First-principles data

ZnCdNa2F6 (Fm-3m, #225) by G0W0+BSE -> refractive index at 589 nm including excitonic effects 1.478
La2O2BrI (P4mm) by HSE06+BSE -> refractive index at 589 nm including excitonic effects 2.183
Sr2SeTe (R3m) by HSE06+BSE -> refractive index at 589 nm including excitonic effects 2.356
MgB2GeN4 (I-42m, #121) by HSE06+BSE -> refractive index at 589 nm including excitonic effects 2.314
orthorhombic beryllium silicon nitride, -0.5% biaxial strain in the (010) plane by HSE06+BSE -> refractive index at 589 nm including excitonic effects 2.144
Ba2SiO4 (I4/mmm) by HSE06+BSE -> refractive index at 589 nm including excitonic effects 2.121 [measured: Ba2SiO4 (Pnma): refractive index = 1.81 (at 589 nm, least principal value, immersion)]
Cs2SiH6 (Fm-3m, #225), -2% uniaxial strain along [001] by HSE06+BSE -> refractive index at 589 nm including excitonic effects 1.951
RhLi3H6 (C2/m, #12) by HSE06+BSE -> refractive index at 589 nm including excitonic effects 2.384